Simulation summary

- NdIrGe in Pnma: DFT (r2SCAN) (remark: metallic, and in good metals electrons carry most of the heat) electronic thermal conductivity by Wiedemann Franz at 300 K 13 W/(m K), bulk over shear modulus 3.06, longitudinal sound speed 4.07 km/s, transverse sound speed 1.94 km/s, mean sound speed 2.18 km/s, Debye temperature 239 K, minimum lattice thermal conductivity 0.60 W/(m K)
- Y3GaSi3 in Imm2: DFT (r2SCAN) (remark: metallic, and in good metals electrons carry most of the heat) electronic thermal conductivity by Wiedemann Franz at 300 K 23 W/(m K), bulk over shear modulus 1.34, longitudinal sound speed 6.22 km/s, transverse sound speed 3.80 km/s, mean sound speed 4.20 km/s, Debye temperature 453 K, minimum lattice thermal conductivity 1.0 W/(m K)
- Sc₂PO in R3̄m: DFT (r2SCAN) (remark: metallic, and in good metals electrons carry most of the heat) electronic thermal conductivity by Wiedemann Franz at 300 K 21 W/(m K), bulk over shear modulus 1.69, longitudinal sound speed 7.75 km/s, transverse sound speed 4.46 km/s, mean sound speed 4.95 km/s, Debye temperature 602 K, minimum lattice thermal conductivity 1.5 W/(m K)
- BaYPd2P2 in P-3m1: DFT (r2SCAN) (remark: metallic, and in good metals electrons carry most of the heat) electronic thermal conductivity by Wiedemann Franz at 300 K 34 W/(m K), bulk over shear modulus 2.25, longitudinal sound speed 4.80 km/s, transverse sound speed 2.54 km/s, mean sound speed 2.83 km/s, Debye temperature 304 K, minimum lattice thermal conductivity 0.71 W/(m K)
- MgTiZn₆ in P4/mmm: DFT (r2SCAN) (remark: metallic, and in good metals electrons carry most of the heat) electronic thermal conductivity by Wiedemann Franz at 300 K (PBEsol) 32 W/(m K), bulk over shear modulus 2.94, longitudinal sound speed 4.48 km/s, transverse sound speed 2.17 km/s, mean sound speed 2.44 km/s, Debye temperature 294 K, minimum lattice thermal conductivity 0.80 W/(m K)
- Hf₂PbC in P6₃/mmc: DFT (r2SCAN) (remark: metallic, and in good metals electrons carry most of the heat) electronic thermal conductivity by Wiedemann Franz at 300 K 44 W/(m K), bulk over shear modulus 1.61, longitudinal sound speed 4.29 km/s, transverse sound speed 2.50 km/s, mean sound speed 2.77 km/s, Debye temperature 315 K, minimum lattice thermal conductivity 0.75 W/(m K)
- Y₃Bi₂Te in Immm: r2SCAN+rVV10 (remark: metallic, and in good metals electrons carry most of the heat) electronic thermal conductivity by Wiedemann Franz at 300 K (r2SCAN) 31 W/(m K), bulk over shear modulus 1.67, longitudinal sound speed 3.91 km/s, transverse sound speed 2.26 km/s, mean sound speed 2.51 km/s, Debye temperature 239 K, minimum lattice thermal conductivity 0.48 W/(m K)
- Y₃ZrO in Pm3̄m: DFT (r2SCAN) (remark: metallic, and in good metals electrons carry most of the heat) electronic thermal conductivity by Wiedemann Franz at 300 K 14 W/(m K), bulk over shear modulus 1.77, longitudinal sound speed 4.84 km/s, transverse sound speed 2.75 km/s, mean sound speed 3.05 km/s, Debye temperature 318 K, minimum lattice thermal conductivity 0.70 W/(m K)
- CaHf2Ir2 in I4/mmm: DFT (r2SCAN) (remark: metallic, and in good metals electrons carry most of the heat) electronic thermal conductivity by Wiedemann Franz at 300 K 25 W/(m K), bulk over shear modulus 3.80, longitudinal sound speed 3.85 km/s, transverse sound speed 1.70 km/s, mean sound speed 1.92 km/s, Debye temperature 204 K, minimum lattice thermal conductivity 0.51 W/(m K)
- Ru₂B₃ in P6₃/mmc: DFT (r2SCAN) (remark: metallic, and in good metals electrons carry most of the heat) electronic thermal conductivity by Wiedemann Franz at 300 K 140 W/(m K), bulk over shear modulus 1.67, longitudinal sound speed 8.27 km/s, transverse sound speed 4.77 km/s, mean sound speed 5.30 km/s, Debye temperature 749 K, minimum lattice thermal conductivity 2.2 W/(m K)
- BaGe in Cmcm: DFT (r2SCAN) (remark: metallic, and in good metals electrons carry most of the heat) electronic thermal conductivity by Wiedemann Franz at 300 K 11 W/(m K), bulk over shear modulus 1.61, longitudinal sound speed 3.36 km/s, transverse sound speed 1.96 km/s, mean sound speed 2.17 km/s, Debye temperature 201 K, minimum lattice thermal conductivity 0.39 W/(m K)
- CaRuZn in Imma: DFT (r2SCAN) (remark: metallic, and in good metals electrons carry most of the heat) electronic thermal conductivity by Wiedemann Franz at 300 K 21 W/(m K), bulk over shear modulus 2.21, longitudinal sound speed 5.04 km/s, transverse sound speed 2.68 km/s, mean sound speed 2.99 km/s, Debye temperature 340 K, minimum lattice thermal conductivity 0.84 W/(m K)
- Hf2TiN in Immm: DFT (r2SCAN) (remark: metallic, and in good metals electrons carry most of the heat) electronic thermal conductivity by Wiedemann Franz at 300 K 26 W/(m K), bulk over shear modulus 1.85, longitudinal sound speed 5.17 km/s, transverse sound speed 2.89 km/s, mean sound speed 3.22 km/s, Debye temperature 379 K, minimum lattice thermal conductivity 0.95 W/(m K)
- Nb₄CuSi in P4/mcc: DFT (r2SCAN) (remark: metallic, and in good metals electrons carry most of the heat) electronic thermal conductivity by Wiedemann Franz at 300 K 10 W/(m K), bulk over shear modulus 2.08, longitudinal sound speed 6.32 km/s, transverse sound speed 3.42 km/s, mean sound speed 3.82 km/s, Debye temperature 450 K, minimum lattice thermal conductivity 1.1 W/(m K)
- Ir₂In₃ in P3̄m1: DFT (r2SCAN) (remark: metallic, and in good metals electrons carry most of the heat) electronic thermal conductivity by Wiedemann Franz at 300 K 42 W/(m K), bulk over shear modulus 2.77, longitudinal sound speed 4.22 km/s, transverse sound speed 2.08 km/s, mean sound speed 2.34 km/s, Debye temperature 259 K, minimum lattice thermal conductivity 0.65 W/(m K)
- LaYPtZn in Amm2: DFT (r2SCAN) (remark: metallic, and in good metals electrons carry most of the heat) electronic thermal conductivity by Wiedemann Franz at 300 K 12 W/(m K), bulk over shear modulus 3.65, longitudinal sound speed 3.45 km/s, transverse sound speed 1.55 km/s, mean sound speed 1.75 km/s, Debye temperature 179 K, minimum lattice thermal conductivity 0.43 W/(m K)
- NbRuPt₂ in P4/mmm: DFT (r2SCAN) (remark: metallic, and in good metals electrons carry most of the heat) electronic thermal conductivity by Wiedemann Franz at 300 K 39 W/(m K), bulk over shear modulus 1.92, longitudinal sound speed 5.50 km/s, transverse sound speed 3.05 km/s, mean sound speed 3.40 km/s, Debye temperature 409 K, minimum lattice thermal conductivity 1.1 W/(m K)
- MnRh₃Ga₂ in P3̄m1: DFT (r2SCAN) (remark: metallic, and in good metals electrons carry most of the heat) electronic thermal conductivity by Wiedemann Franz at 300 K (PBEsol) 74 W/(m K), bulk over shear modulus 2.14, longitudinal sound speed 5.67 km/s, transverse sound speed 3.05 km/s, mean sound speed 3.40 km/s, Debye temperature 424 K, minimum lattice thermal conductivity 1.1 W/(m K)
- DyOsB₂ in Pnma: DFT (r2SCAN) (remark: metallic, and in good metals electrons carry most of the heat) electronic thermal conductivity by Wiedemann Franz at 300 K 4.5 W/(m K), bulk over shear modulus 1.60, longitudinal sound speed 5.66 km/s, transverse sound speed 3.31 km/s, mean sound speed 3.67 km/s, Debye temperature 472 K, minimum lattice thermal conductivity 1.3 W/(m K)
- ZrPd₂Cu in I4/mmm: DFT (r2SCAN) (remark: metallic, and in good metals electrons carry most of the heat) electronic thermal conductivity by Wiedemann Franz at 300 K 66 W/(m K), bulk over shear modulus 2.71, longitudinal sound speed 5.10 km/s, transverse sound speed 2.53 km/s, mean sound speed 2.84 km/s, Debye temperature 340 K, minimum lattice thermal conductivity 0.91 W/(m K)
- CuNb₂CS₂ in P3m1: DFT (r2SCAN) (remark: metallic, and in good metals electrons carry most of the heat) electronic thermal conductivity by Wiedemann Franz at 300 K 11 W/(m K), bulk over shear modulus 2.13, longitudinal sound speed 6.59 km/s, transverse sound speed 3.54 km/s, mean sound speed 3.95 km/s, Debye temperature 480 K, minimum lattice thermal conductivity 1.3 W/(m K)
- hexagonal TiB₂: DFT (r2SCAN) (remark: metallic, and in good metals electrons carry most of the heat) electronic thermal conductivity by Wiedemann Franz at 300 K 110 W/(m K), bulk over shear modulus 0.98, longitudinal sound speed 11.7 km/s, transverse sound speed 7.68 km/s, mean sound speed 8.41 km/s, Debye temperature 1226 K, minimum lattice thermal conductivity 3.6 W/(m K); vs expt.: longitudinal speed of sound 10930 m/s (ceramic, about 1% porous, ultrasonic), transverse speed of sound 7000 m/s (ceramic), Debye temperature 1217 K (from elastic constants, resonant ultrasound spectroscopy)
- NiPd₃Si₄ in P2₁/m, at T = 300 K: DFT (r2SCAN) (remark: metallic, and in good metals electrons carry most of the heat; the lattice part leaves out scattering by electrons, so may be too high) electronic thermal conductivity by Wiedemann Franz at 300 K 44 W/(m K), lattice thermal conductivity (a) 5.5 W/(m K), lattice thermal conductivity (b) 4.5 W/(m K), lattice thermal conductivity (c) 4.5 W/(m K)
- Y₂Cu₃Zn in Cm: DFT (r2SCAN) (remark: metallic, and in good metals electrons carry most of the heat) electronic thermal conductivity by Wiedemann Franz at 300 K 18 W/(m K), bulk over shear modulus 4.06, longitudinal sound speed 4.13 km/s, transverse sound speed 1.78 km/s, mean sound speed 2.01 km/s, Debye temperature 228 K, minimum lattice thermal conductivity 0.62 W/(m K)